{"formula": "K3Ce2PrS6", "sg": "C2/m", "xc": "r2SCAN+rVV10", "m_h* (∥ b) [m_0]": 37, "m*_h,a [m_0]": 37}
{"formula": "tetragonal La5AgTe8", "sg": "No. 82", "xc": "r2SCAN+rVV10", "effective hole mass parallel to the ab plane [m_0]": 0.94, "hole effective mass along [001] [m_0]": 4.3}
{"formula": "CsRb2PaS4", "sg": "C2/m", "xc": "r2SCAN+rVV10", "hole effective mass at 3° from the c axis [m_0]": 1.2, "m_h* (∥ b) [m_0]": 1.7, "hole effective mass at 3 degrees from the direction perpendicular to the bc plane [m_0]": 16}
{"formula": "triclinic C15H13Cl3EuN3O", "sg": "No. 2", "xc": "r2SCAN+rVV10", "hole effective mass along a direction 25° from [10−1] [m_0]": 1.6, "hole effective mass along a direction 15° from [1−11] [m_0]": 4.0, "hole effective mass along a direction 14° from [111] [m_0]": 15}
{"formula": "trigonal Ba3SnTa2O9", "sg": "No. 164", "xc": "DFT (r2SCAN)", "effective hole mass parallel to the ab plane [m_0]": 0.61, "hole effective mass along [001] [m_0]": 0.57}
{"formula": "monoclinic CsTlHgCl4", "sg": "No. 11", "xc": "r2SCAN+rVV10", "hole mass 4° off the a-axis [m_0]": 1.1, "m_h* (∥ b) [m_0]": 4.0, "hole effective mass at 4° from the normal to the ab plane [m_0]": 11}
{"formula": "monoclinic Hg3Te2IBr", "sg": "No. 12", "xc": "r2SCAN+rVV10", "m_h* (∥ b) [m_0]": 0.89, "hole effective mass at 5 degrees from the direction perpendicular to the bc plane [m_0]": 1.1, "hole effective mass at 5° from the c axis [m_0]": 8.0}
{"formula": "rhombohedral CsK(BF4)2", "sg": "No. 166", "xc": "DFT (r2SCAN)", "effective hole mass parallel to the ab plane [m_0]": 48, "hole effective mass along [001] [m_0]": 22}
{"formula": "monoclinic Ba2CdUS6", "sg": "No. 12", "xc": "r2SCAN+rVV10", "m_h* (∥ b) [m_0]": 0.78, "hole effective mass at 4° from the c axis [m_0]": 1.4, "hole effective mass at 4 degrees from the direction perpendicular to the bc plane [m_0]": 13}
{"formula": "TbYNBr3", "sg": "C2/m", "xc": "r2SCAN+rVV10", "m_h* (∥ b) [m_0]": 0.90}
{"formula": "Rb2H7P3O9", "sg": "P-1", "xc": "DFT (r2SCAN)", "hole mass 3° off the a-axis [m_0]": 9.4}
{"formula": "trigonal Cs3RbCu2F9", "sg": "No. 164", "xc": "DFT (r2SCAN)", "effective hole mass parallel to the ab plane [m_0]": 40, "hole effective mass along [001] [m_0]": 49}
{"formula": "rhombohedral RbSn2(PO4)3", "sg": "No. 148", "xc": "DFT (r2SCAN)", "effective hole mass parallel to the ab plane [m_0]": 21, "hole effective mass along [001] [m_0]": 17}
{"formula": "trigonal LiAcSbH", "sg": "No. 156", "xc": "DFT (r2SCAN)", "effective hole mass parallel to the ab plane [m_0]": 1.0, "hole effective mass along [001] [m_0]": 3.5}
{"formula": "K4NpPu3S8", "sg": "R-3m", "xc": "r2SCAN+rVV10", "effective hole mass parallel to the ab plane [m_0]": 1.2, "hole effective mass along [001] [m_0]": 49}
{"formula": "triclinic C10H24Ga2I6P2", "sg": "No. 2", "xc": "r2SCAN+rVV10", "hole effective mass at 15° from the c axis [m_0]": 1.8, "hole effective mass along a direction 27° from [110] [m_0]": 7.1, "hole effective mass along a direction 21° from [1−10] [m_0]": 22}
{"formula": "CdPtCl6", "sg": "P-31c", "xc": "r2SCAN+rVV10", "effective hole mass parallel to the ab plane [m_0]": 3.5, "hole effective mass along [001] [m_0]": 2.5}
{"formula": "triclinic Li2MgCrF6", "sg": "No. 1", "xc": "r2SCAN+U", "effective mass of holes at 14° to the ac-plane normal [m_0]": 12, "hole effective mass along a direction 3° from [10−1] [m_0]": 28}
{"formula": "rhombohedral K3In3RhO8", "sg": "No. 166", "xc": "DFT (r2SCAN)", "effective hole mass parallel to the ab plane [m_0]": 4.3, "hole effective mass along [001] [m_0]": 16}
{"formula": "rhombohedral Sc2(CN2)3 (scandium carbodiimide)", "sg": "No. 167", "xc": "DFT (r2SCAN)", "effective hole mass parallel to the ab plane [m_0]": 4.8, "hole effective mass along [001] [m_0]": 1.3}
{"formula": "tetragonal BaSr2In2O6", "sg": "No. 107", "xc": "DFT (r2SCAN)", "effective hole mass parallel to the ab plane [m_0]": 0.60}
{"formula": "NaAuSe2", "sg": "P21/c", "xc": "DFT (r2SCAN)", "m_h* (∥ b) [m_0]": 1.1, "hole effective mass along a direction 4° from [101] [m_0]": 2.0, "hole effective mass along a direction 2° from [10−1] [m_0]": 4.0}
{"formula": "Rb4ZrS4", "sg": "P42/nmc", "xc": "r2SCAN+rVV10", "effective hole mass parallel to the ab plane [m_0]": 5.0, "hole effective mass along [001] [m_0]": 9.9}
{"formula": "hexagonal MoS2 (molybdenum disulfide)", "sg": "No. 187", "xc": "r2SCAN+rVV10", "effective hole mass parallel to the ab plane [m_0]": 1.2, "hole effective mass along [001] [m_0]": 0.74, "measured": "MoS2 (2H, P63/mmc): hole mass 0.8 m_e (in the basal plane, 20 K, ARPES)"}